Simulation summary

1. WMoSe4 (space group P-6m2): HSE06+D3 calculated bandgap energy 1.6 eV; vs lab value: Mo0.5W0.5Se2 (monolayer, P63/mmc): optical gap = 1.57 eV (monolayer, 300 K, photoluminescence)